Simulation summary

| compound | space group | case | observed | method | remark | result |
|---|---|---|---|---|---|---|
| Nb2RuIr | No. 123 | - | - | r2SCAN | - | avg. Bader charge (Nb) 1.18 e; avg. Bader charge (Ru) -0.84 e; avg. Bader charge (Ir) -1.53 e |
| Ni9AlSi2 | No. 123 | - | - | r2SCAN | - | ρλ figure of merit along the worst transport axis 25.0 ×10⁻¹⁶ Ω m²; spin polarisation of the current 6 % |
| Bi2Te2SeS | No. 2 | - | - | rev-vdW-DF2 | - | lowest q = 0 optical phonon frequency ν_opt (minus sign if imaginary) 37.45 1/cm |
| zircon-type LuVO4 | I41/amd | at 6 GPa | - | PBEsol | - | lowest q = 0 optical phonon frequency ν_opt (minus sign if imaginary) 47.31 1/cm; average high-frequency dielectric constant 4.595; n∞ (orientational average) 2.144; birefringence Δn (ne − no) 0.189 |
| BiGaF8 | No. 2 | - | - | HSE06+D3 | - | calculated bandgap energy 5.07 eV |
| L10 ZrHg | - | spin-orbit: if heavy | - | Eliashberg theory (on r2SCAN's linear response, with PBEsol's spin-orbit correction) | - | ξ0 (clean limit, r2SCAN + any SOC correction) 808 nm; λ⟨ω²⟩ (r2SCAN, with any SOC correction) 88 meV² |
| Zn2GeSe4 | No. 121 | - | - | r2SCAN+rVV10 | - | net magnetization 0.00 μ_B/atom |
| Ir3P3I5Cl | No. 157 | - | - | MACE-MPA-0+D3(BJ) (machine-learned potential) | - | compression modulus 51 GPa |
| ZnGa2SnO6 | R3 | - | - | LDA | doubtful | directional harmonic mean hole mass ⟨1/mh*⟩⁻¹ 2.034 m_e |
| spodumene (LiAlSi2O6) | - | - | a = 9.465, b = 8.393, c = 5.219 Å (single crystal, single-crystal XRD at ambient pressure, on the paper's own axes) | PBE+D3 | - | unit-cell edge length a 9.544 Å; cell length b 8.394 Å; unit-cell edge length c 5.237 Å; angle between the a and c axes 110.49 ° |
| Mg2LaCdP3 | No. 194 | - | - | r2SCAN | - | CBM effective mass 0.52 m_e |
| In3Se2 | No. 166 | - | - | r2SCAN+rVV10, for the best-conducting or the mean polarisation | - | ħω at interband Im ε = 1 (best-conducting or mean polarization) 0.36 eV |
| Ti2Pd3Au3 | R32 | - | - | r2SCAN | - | interband imaginary permittivity ε″ at 3 eV 23; interband imaginary permittivity ε″ at 5 eV 7.2 |
| RbKPdS2 | Imm2 | - | - | r2SCAN+rVV10 | - | volume 24.8 Å3/atom |
| Cu3Mo2O8(OH)2 | P-1 | at 300 K | - | r2SCAN | - | median phonon mean free path for heat conduction 13 nm; median speed of heat-carrying phonons 2.3 km s⁻¹; median relaxation time of heat-carrying phonons 5.5 ps |
| huntite-type terbium ferroborate(01-12) | - | O termination above FeBO (out of TbFeB2O2), O and O, from the bulk band edges | - | HSE06 | 4f levels left out | surface ionisation energy 7.88 eV |
| Sr2Cu4BiAs3 | No. 115 | - | - | r2SCAN | - | real part of the dielectric constant at a wavelength of 633 nm 7.1; absorptive part ε2 of the complex permittivity for 633 nm light 4.5 |
| Im-3m Nb(110) on Fd-3m Ge(110) | - | - | - | r2SCAN+rVV10 with HSE06 band edges | this method failed a lab check: a barrier's change between two metals on one substrate | n-type Schottky barrier 0.563 eV; p-type Schottky barrier 0.108 eV |
| NbAs | P63/mmc | - | - | r2SCAN | - | CIELAB lightness 78; color coordinate a* 0.00; yellowness (b*) 2; CIELAB chroma C* 2 |
| RbAgPu2Te4 | Cmcm | - | - | r2SCAN+rVV10 | - | net magnetization 0.00 μ_B/atom |
| Bi2Si3O9 | No. 176 | - | - | r2SCAN | - | compressive thermal stress along a per unit temperature rise in a fixed cell at room temperature 1.2 MPa/K; thermal pressure slope ∂Pth/∂T along b at room temperature 1.2 MPa/K; temperature derivative of thermal pressure in the c direction at room temperature 0.76 MPa/K |
| orthorhombic Sr2ScGaO5 | - | - | - | r2SCAN | - | maximum phonon wavenumber 738 1/cm; centroid of the phonon DOS 309 1/cm; Debye characteristic temperature from the first moment of the phonon spectrum 593 K; max. phononic bandgap width 18 1/cm; zero-point energy (ZPE) 57.5 meV per atom; isochoric specific heat capacity (298 K) 0.492 kJ/(kg K) |
| Na2PtH2F8 | No. 12 | - | - | r2SCAN shifted to the HSE06 gap | - | zero-frequency electronic refractive index 1.52; electronic contribution to the dielectric constant 2.31; refractive index at 589 nm 1.53; double refraction at long wavelengths 0.019; refractive-index anisotropy at 589 nm 0.019; Vd 51 |
| Pt2Bi3Sb | No. 4 | - | - | HSE06 | - | calculated bandgap energy 0.00 eV |